When O1-CoO2 [P-3m1] is calculated with r2SCAN+U, the maximum atomic magnetic moment μ_max is 1.04 μ_B, the magnetisation μ_0M is 0.00 T and the E(lowest non-FM order) − E(FM) is -18.5 meV per magnetic atom.

When orthorhombic NiMnTi2N4 (nickel manganese titanium nitride) [Pmmn] is calculated with r2SCAN, the maximum atomic magnetic moment μ_max is 3.33 μ_B, the magnetisation μ_0M is 0.00 T, the modulus of the electron spin polarization P(E_F) is 0.00 % and the E(lowest non-FM order) − E(FM) is -154 meV per magnetic atom.

We ran r2SCAN+D4 on tetragonal HfZrVTe2 (hafnium zirconium vanadium telluride) [I4mm] and found that its maximum atomic magnetic moment μ_max is 1.85 μ_B, its magnetisation μ_0M is 0.00 T, its modulus of the electron spin polarization P(E_F) is 0.00 % and its E(lowest non-FM order) − E(FM) is -11.2 meV per magnetic atom.

When cubic Ba3Ru4O12 (barium ruthenium oxide) [Im-3m] is calculated with r2SCAN, the maximum atomic magnetic moment μ_max is 1.16 μ_B, the magnetisation μ_0M is 0.00 T, the modulus of the electron spin polarization P(E_F) is 0.00 % and the E(lowest non-FM order) − E(FM) is -13 meV per magnetic atom.

We ran r2SCAN on Co [Im-3m] and found that its maximum atomic magnetic moment μ_max is 2.03 μ_B, its magnetisation μ_0M is 2.04 T, its modulus of the electron spin polarization P(E_F) is 72 % and its E(lowest non-FM order) − E(FM) is 324 meV per magnetic atom. Experimentally, Co (Im-3m) has an ordered moment of 1.7 μB (film, for Co). Experimentally, Co (bcc, Im-3m) has a saturation magnetisation of 0.901 T (1.1 nm film on GaAs(001)).

When hexagonal ThMn2Co3 intermetallic [P6/mmm] is calculated with r2SCAN, the maximum atomic magnetic moment μ_max is 3.17 μ_B, the magnetisation μ_0M is 1.33 T, the modulus of the electron spin polarization P(E_F) is 66 % and the E(lowest non-FM order) − E(FM) is 54 meV per magnetic atom.

When KO2 [Cmce] is calculated with HSE06+D3 (remark: the magnetic order is undecided), the maximum atomic magnetic moment μ_max is 0.31 μ_B and the magnetisation μ_0M is 0.00 T.

When monoclinic FeMoO3 (iron molybdenum oxide) [C2/m] is calculated with r2SCAN+U, the maximum atomic magnetic moment μ_max is 3.71 μ_B, the magnetisation μ_0M is 0.38 T and the E(lowest non-FM order) − E(FM) is -223 meV per magnetic atom.

When hexagonal Eu3Dy2Si3 (europium dysprosium silicide) [P6_3/mcm] is calculated with r2SCAN (remark: 4f moments left out; the magnetic order is undecided), the maximum atomic magnetic moment μ_max is 6.79 μ_B, the magnetisation μ_0M is 0.00 T, the modulus of the electron spin polarization P(E_F) is 0.00 % and the E(lowest non-FM order) − E(FM) is -3 meV per magnetic atom.

We ran r2SCAN+rVV10 on trigonal CuMgCrTe3 (copper magnesium chromium telluride) [P3m1] (remark: the magnetic order is undecided) and found that its maximum atomic magnetic moment μ_max is 3.43 μ_B, its magnetisation μ_0M is 0.25 T, its modulus of the electron spin polarization P(E_F) is 61 % and its E(lowest non-FM order) − E(FM) is 0.0 meV per magnetic atom.

When hexagonal SbTeTi2 [P-6m2] is calculated with r2SCAN+rVV10 (remark: the magnetic order is undecided), the maximum atomic magnetic moment μ_max is 0.95 μ_B, the magnetisation μ_0M is 0.00 T, the modulus of the electron spin polarization P(E_F) is 0.00 % and the E(lowest non-FM order) − E(FM) is -2 meV per magnetic atom.

When calcite-type VBO3 [R-3c] is calculated with HSE06, the maximum atomic magnetic moment μ_max is 1.60 μ_B, the magnetisation μ_0M is 0.52 T and the E(lowest non-FM order) − E(FM) is 3 meV per magnetic atom. In the lab, it shows a net moment of 0.362 μB/atom (from static magnetisation).

We ran r2SCAN+U on Ag2Cu3O4 [C2/m] and found that its maximum atomic magnetic moment μ_max is 0.61 μ_B, its magnetisation μ_0M is 0.00 T, its modulus of the electron spin polarization P(E_F) is 0.00 % and its E(lowest non-FM order) − E(FM) is -32.5 meV per magnetic atom.

When tetragonal TiCoGa5 intermetallic [P4/mbm] is calculated with r2SCAN, the maximum atomic magnetic moment μ_max is 1.59 μ_B, the magnetisation μ_0M is 0.00 T, the modulus of the electron spin polarization P(E_F) is 0.00 % and the E(lowest non-FM order) − E(FM) is -20 meV per magnetic atom.

We ran HSE06 on hexagonal Zn2V3O8 (zinc vanadium oxide) [P6_3mc] (remark: the magnetic order is undecided) and found that its maximum atomic magnetic moment μ_max is 0.79 μ_B, its magnetisation μ_0M is 0.25 T and its E(lowest non-FM order) − E(FM) is 0.0 meV per magnetic atom.

When tavorite-type FLiNiO4S is calculated with r2SCAN+U, the maximum atomic magnetic moment μ_max is 1.73 μ_B, the magnetisation μ_0M is 0.00 T and the E(lowest non-FM order) − E(FM) is -7 meV per magnetic atom.